Computed values

| formula | space group | system | theory | remark | harmonic Cv(298 K) from PBEsol [J/(mol K)] | experiment |
|---|---|---|---|---|---|---|
| Zr3Ti2Si3 | P63/mcm, No. 193 | - | PBEsol, harmonic, at constant volume | - | 176.8 | - |
| Zr5Sb3As | P63/mcm, No. 193 | element: Sb | PBEsol, harmonic, at constant volume | - | 213.3 | - |
| Tc2PdPt8 | C2/m | element: Pt | PBEsol, harmonic, at constant volume | - | 263 | - |
| BaAu2 | P6/mmm | element: Ba | PBEsol, harmonic, at constant volume | - | 74.1 | - |
| Zr5C4N | R-3m, No. 166 | - | PBEsol, harmonic, at constant volume | - | 188 | - |
| RaZn7Sc16O32 | P-43m, No. 215 | - | PBEsol, harmonic, at constant volume | - | 1098 | - |
| NaNi3O6 | C2/m | - | PBEsol, harmonic, at constant volume | - | 183 | - |
| Sc2Co | I4/mcm, No. 140 | - | PBEsol, harmonic, at constant volume | - | 71.1 | - |
| Sc3AsTe | P21/m, No. 11 | - | PBEsol, harmonic, at constant volume | - | 117.0 | - |
| CeMg2Si2-type BaPd2As2 | - | element: Ba | PBEsol, harmonic, at constant volume | - | 120.5 | heat capacity = 124 J/(mol K) (300 K, relaxation calorimetry) |
| L12 FePd3 | Pm-3m, No. 221 | - | PBEsol, harmonic, at constant volume | - | 94.8 | - |
| Ti5CN4 | R-3m | - | PBEsol, harmonic, at constant volume | - | 179 | - |
| hcp Fe | - | - | PBEsol, harmonic, at constant volume | relaxed again to a c axis 13% shorter than its try's | 21.8 | Fe (bcc, Im-3m): heat capacity = 25.5 J/(mol K) (273 to 373 K) |
| K2Ca7 | P-3m1, No. 164 | - | PBEsol, harmonic, at constant volume | - | 219.6 | - |
| beta-HfB2O5 | - | - | PBEsol, harmonic, at constant volume | - | 110.4 | - |
| HfNb3C4 | Pm-3m, No. 221 | - | PBEsol, harmonic, at constant volume | - | 147.2 | - |